DFT (LDA) predicts that Ca2SbI (space group P3m1) has a C11 of 48.29 GPa, a C12 of 19.92 GPa, a C13 of 21.75 GPa, a C33 of 57.55 GPa and a C44 of -1.91 GPa.

In experiments on SnSSe (alloy, P-3m1), the band gap is 1.59 eV (nanostructure, diffuse reflectance). HSE06+D3(BJ) gives Janus SnSSe (space group P3m1) (+1% uniaxial strain along [11-20]) a calculated energy gap of 1.61 eV.

DFT-r2SCAN predicts that IrPt3Ge4 (space group Pm) has a C46 of -2.4 GPa.

DFT-r2SCAN predicts that orthorhombic ZnBeS₂ (space group Pna2₁) (T = 600 K) has an intragranular κ_lat along the a axis (grain size 100 nm) of 3.6 W/m·K, a lattice thermal conductivity κ_L of an individual 100 nm crystallite along the b axis of 3.7 W/m·K and a phonon thermal conductivity in the c direction inside one 100 nm grain of 3.9 W/m·K.

DFT-r2SCAN predicts that tetragonal NaGdTiO₄ (space group P4/nmm) has a pressure derivative of the band gap of 13.0 meV/GPa, a calculated ∂E_g/∂(ln V) of -1.63 eV, a calculated change in the smallest direct energy gap per unit volumetric strain of -3.27 eV, a fractional change in magnetic moment per fractional change in volume of 0.01 and a hydrostatic bulk modulus of 126 GPa.

r2SCAN + SOC gives p-type transport in triclinic C₂₀H₁₂FeN₈Pt (space group P-1) a Seebeck coefficient (1e+18 cm⁻³ doping, 900 K) of 778 uV/K, a Seebeck coefficient (1e+19 cm⁻³ doping, 900 K) of 581 uV/K, a Seebeck coefficient (1e+20 cm⁻³ doping, 900 K) of 383 uV/K and a Seebeck coefficient (1e+21 cm⁻³ doping, 900 K) of 189 uV/K.

r2SCAN and r2SCAN+rVV10 gives orthorhombic NaCdSb (space group Pnma) an ε_∞ of 13.7, a vibrational part of the static dielectric constant of 8.83, a RI of 3.70, a birefringence δ of 0.440, a below-bandgap Fresnel reflectance of 0.331 and an electronic polarizability α_e of 15.3 Å³ per formula unit.

evGW0@r2SCAN predicts that montroydite (HgO) (space group Pnma) (-2% (001) biaxial strain) has a calculated lowest direct bandgap of 3.239 eV.

r2SCAN+U gives BaDyFe2O5 (space group Pmma) a M_tot (excl. 4f) of 0.00 μB per formula unit.

r2SCAN+rVV10 with HSE06 band edges predicts that Sn on Bi's site in tetradymite (Bi2Te2S) (space group R-3m) (in the growth that favours it most) (remark: further charges may be stable) has a ΔH_f (E_F = E_VBM + E_g/2) of 0.43 eV.

DFT-r2SCAN predicts that monoclinic Sr₂CmRuO₆ (space group P2₁/c) has a conduction-band density-of-states effective mass of 0.58 mₑ, an electron effective density of states (Nc) at room temperature of 1.1e+19 cm⁻³, an energy distance to the next-lowest conduction band with the same spin orientation of 0.00 eV, an energy distance to the bottom of the conduction band of opposite spin of 2.52 eV, an effective hole mass of 1.2 mₑ and a valence band DOS mass of 1.0 mₑ.

r2SCAN+U predicts that the random-alloy phase of Bi₂Fe₁.₅Al₂.₅O₉ (space group Pbam) has a mean Fe–O NN distance of 1.98 Å and a mean Al–O NN distance of 1.85 Å.

DFT-r2SCAN gives rhombohedral SrZnCr₂O₈ (space group R-3) (T = 300 K) an upper cut-off frequency enclosing 50% of the integrated spectral thermal conductivity κ(ω) of 52 cm⁻¹ and an upper cut-off frequency enclosing 90% of the integrated spectral thermal conductivity κ(ω) of 269 cm⁻¹.

DFT-r2SCAN predicts that tetragonal LaMnCoSn₂ (space group P4/nmm) has a density ρ of 7.20 g/cc, an energy above the lowest-energy combination of other phases of 109 meV atom⁻¹, a crystal binding energy relative to isolated atoms of 4.09 eV per atom and a DOS(E_F) of 0.40 per eV per atom.

DFT-r2SCAN gives cubic MgPd₂Bi (space group Fm-3m) a C11 of 121 GPa, a C12 of 95.6 GPa and a C44 of 34.0 GPa.

DFT-r2SCAN gives tetragonal Y₄Mg₃Pt (space group P4/mmm) a bare plasma frequency ω_pl of 2.99 eV, a √⟨v_F²⟩ of 3.55 ×10⁵ m/s, a ρ_0λ product of 20.9 ×10⁻¹⁶ Ω m², a minimum plasma frequency of 2.82 eV, an ω_p,max of 3.08 eV and a resistivity–mean free path product along the best axis of 20.2 ×10⁻¹⁶ Ω m².

r2SCAN+rVV10 predicts that amorphous Si74B26 oxide (remark: a learned potential made the glass; the cells have voids) has a c_v (harmonic, 100 K) of 0.273 kJ/(kg K), a c_v (harmonic, 150 K) of 0.423 kJ/(kg K), a c_v (harmonic, 200 K) of 0.552 kJ/(kg K), a c_v (harmonic, 250 K) of 0.664 kJ/(kg K), a c_v (harmonic, 300 K) of 0.760 kJ/(kg K) and a c_v (harmonic, 400 K) of 0.910 kJ/(kg K).

DFT-r2SCAN gives triclinic Ag₂PtHfO₅ (space group P-1) a V/N of 12.9 Å3/atom.

r2SCAN with HSE06 band edges predicts that the H interstitial (Hᵢ) in monoclinic Sr₂YTaO₆ (space group P2₁/c) (under the most favorable growth conditions for the defect) has a ΔH_f (E_F = E_VBM + E_g/2) of 0.82 eV.

DFT-HSE06 gives hexagonal TlMo₃Te₃ (space group P6₃/m) a calculated energy gap of 0.00 eV.

In experiments on BiSbSe2Te (tetradymite solid solution, R-3m) at ambient pressure, the band gap is 0.3 eV (77 K, scanning tunneling spectroscopy). PBEsol+D3(BJ) gives monoclinic BiSbSe₂Te (space group P2₁/m) (at a pressure of 1 GPa) a calculated lowest direct bandgap of 0.234 eV.

r2SCAN+rVV10 shifted to the HSE06 gap gives triclinic C₁₂H₉CdN₃O₄ (space group P-1) a refractive index at 589 nm in a direction 9° from the a axis of 1.62, an index of refraction at 589 nm along a principal axis tilted 24° from b of 1.86 and a n at 589 nm along the indicatrix axis 33° from the crystallographic c axis of 2.02.

DFT-r2SCAN predicts that orthorhombic Mg₆Ir₁₁B₅ (space group Pmm2) has an Ir 5d electron count per atom (filled states) of 8.1, a centroid of the occupied Ir 5d PDOS (E_F = 0) of -3.16 eV, a B 2p electron count per atom (filled states) of 2.6 and a centroid of the occupied B 2p PDOS (E_F = 0) of -5.09 eV.

r2SCAN+rVV10 predicts that trigonal CsK₂Sb₂Br₉ (space group P-3m1) has a heat of formation of -1.26 eV per atom.